{"compound": "Ti2GeN", "space_group": "P6_3/mmc", "method": "r2SCAN", "resistivity times mean free path along worst axis [×10⁻¹⁶ Ω m²]": 19.8}
{"compound": "BaAg2Si", "space_group": "R3m", "system": "on the lattice of BaCu2Si", "method": "vdW-DF2", "density of states within about 0.2 eV of the Fermi level [states/eV per atom]": 0.587, "mean Fermi velocity [10⁵ m/s]": 4.884}
{"compound": "Cs2CrBr2Cl4", "space_group": "Fmmm", "method": "HSE06", "calculated gap of one spin [eV]": 4.83}
{"compound": "Pd14CuIn", "space_group": "Amm2", "method": "r2SCAN with spin–orbit coupling", "spin magnetisation [T]": 0.16}
{"compound": "KCu4AsS4", "space_group": "P2_1", "system": "vacancy on the Cu sublattice (V(Cu)), 2a position (0.13, 0.49, 0.39), optimal growth conditions for forming this defect", "method": "r2SCAN with HSE06 band edges", "formation energy with Fermi level in mid gap [eV]": 0.03}
{"compound": "Xe (100) (Fm-3m) with a Sr2Nb5O9 (001) (P4/mmm) overlayer", "method": "r2SCAN+rVV10 with HSE06 band edges", "remark": "this method failed a lab check: a barrier's change between two metals on one substrate", "electron barrier [eV]": 1.42, "hole barrier [eV]": 5.55}
{"compound": "CuInSiTe4", "space_group": "I-4", "method": "PBEsol+D3(BJ)", "hole mass (harmonic mean over directions) [m_e]": 0.200}
{"compound": "Eu2MgH6", "space_group": "P-3m1", "method": "r2SCAN", "bulk over shear modulus": 1.21, "longitudinal sound speed [km/s]": 4.48, "transverse sound speed [km/s]": 2.81, "mean sound speed [km/s]": 3.10, "Debye temperature [K]": 410, "minimum lattice thermal conductivity [W/(m K)]": 1.1}
{"compound": "gray arsenic", "space_group": "R-3m", "system": "+3% [11-20] uniaxial strain", "experiment": "unstrained As (R-3m): volume = 21.52 Å³/atom (299 K, diffraction)", "method": "LDA", "volume [Å³ per atom]": 20.6}
{"compound": "CaSnO3 (010) (Pnma) covered by NiAs (10-11) (P6_3/mmc)", "method": "r2SCAN+rVV10", "shortest distance across [Å]": 1.89, "interface dipole [eV]": 0.224}
{"compound": "MnRu2As", "space_group": "P4/mmm", "system": "neutral H interstitial (H(i)), periodic cell with 32 atoms", "method": "r2SCAN", "density of states within about 0.4 eV of the Fermi level [states/eV per atom]": 0.506, "spin polarisation near the Fermi level [%]": 67.78, "net spin moment of the cell [μB]": 31.21}
{"compound": "La3In5O12", "space_group": "Ia-3d", "method": "r2SCAN", "highest phonon frequency [cm-1]": 654, "mean phonon frequency [cm-1]": 297, "Debye temperature of the mean phonon frequency [K]": 570, "widest phonon gap [cm-1]": 30, "zero point energy [meV/atom]": 55.3, "isochoric specific heat at 298 K [J/(g K)]": 0.346}
{"compound": "Na2Pr4O2Cl9", "space_group": "P21/m", "system": "(100) surface, ending in 4 Cl over 2 Na, from the bulk band edges", "method": "r2SCAN", "remark": "4f levels left out", "surface electron affinity [eV]": 2.32}
{"compound": "Zr3ZnAl", "space_group": "Cmcm", "method": "r2SCAN", "bulk modulus [GPa]": 108}
{"compound": "Ba3CaCu", "space_group": "Pm-3m", "method": "r2SCAN", "mean Bader basin volume (Ba) [Å³]": 43.5, "mean Bader basin volume (Ca) [Å³]": 88.2, "mean Bader basin volume (Cu) [Å³]": 41.2}
{"compound": "SrMgAsBr", "space_group": "P4/nmm", "method": "PBEsol", "lowest optical phonon at the zone centre (negative if imaginary) [cm⁻¹]": 37.99, "mean electronic relative permittivity": 7.435, "long-wavelength refractive index (mean over directions)": 2.727, "birefringence (extraordinary less ordinary index)": -0.352}
{"compound": "Cd2HgSe2Te", "space_group": "Imm2", "method": "r2SCAN", "lattice constant a [Å]": 4.455, "lattice constant b [Å]": 4.460, "lattice constant c [Å]": 18.75}
{"compound": "Li2SbAsS4", "space_group": "Imma", "method": "r2SCAN", "electron mass (along a) [m_e]": 0.21, "electron mass (along c) [m_e]": 0.47, "electron mass (along b) [m_e]": 0.79}
{"compound": "NbAsPCl13", "space_group": "Cmc21", "method": "r2SCAN+rVV10 shifted to the HSE06 gap", "refractive index at 589 nm (along a)": 2.01, "refractive index at 589 nm (along b)": 2.02, "refractive index at 589 nm (along c)": 2.01}
{"compound": "YPd7Si2", "space_group": "I4/mmm", "method": "r2SCAN", "resistivity times mean free path along worst axis [×10⁻¹⁶ Ω m²]": 21.5}
{"compound": "MnGaAl2", "space_group": "I4/mmm", "system": "(1 0 1) facet", "method": "r2SCAN", "surface energy [J/m²]": 1.19}
{"compound": "DyPdSb", "space_group": "P6_3mc", "method": "r2SCAN with spin–orbit coupling", "remark": "The undoped crystal's own electrons and holes change the coefficient by 10 μV/K or more up to 10²⁰ per cm³ at 300 K, up to 10²⁰ at 600 K and up to 10²⁰ at 900 K, and the second set's often at heavier doping and lower temperature too. Those values, of which some even have their sign reversed, hang on the overlap, and on giving electrons and holes the same relaxation time. In the DFT code and without spin-orbit coupling, HSE06 gives these bands no gap", "undoped Seebeck coefficient (a, 300 K) [μV/K]": -2, "undoped Seebeck coefficient (a, 600 K) [μV/K]": 8, "undoped Seebeck coefficient (a, 900 K) [μV/K]": 16, "undoped Seebeck coefficient (c, 300 K) [μV/K]": -66, "undoped Seebeck coefficient (c, 600 K) [μV/K]": -81, "undoped Seebeck coefficient (c, 900 K) [μV/K]": -83}
{"compound": "HfZrSe4", "space_group": "C2/m", "method": "r2SCAN+rVV10", "shear modulus [GPa]": 17.5, "Young's modulus [GPa]": 44.6, "Poisson ratio": 0.27, "density [g/cm³]": 6.21, "hydrostatic bulk modulus [GPa]": 26.6, "universal anisotropy index": 10}
{"compound": "RbCaFe2Br8", "space_group": "P-1", "method": "r2SCAN+U+rVV10", "field gradient Vzz (Rb) [×10²¹ V/m²]": -0.85, "field gradient's asymmetry (Rb)": 0.87, "quadrupole coupling size (Rb) [MHz]": 2.76, "highest NQR line (Rb) [MHz]": 1.54}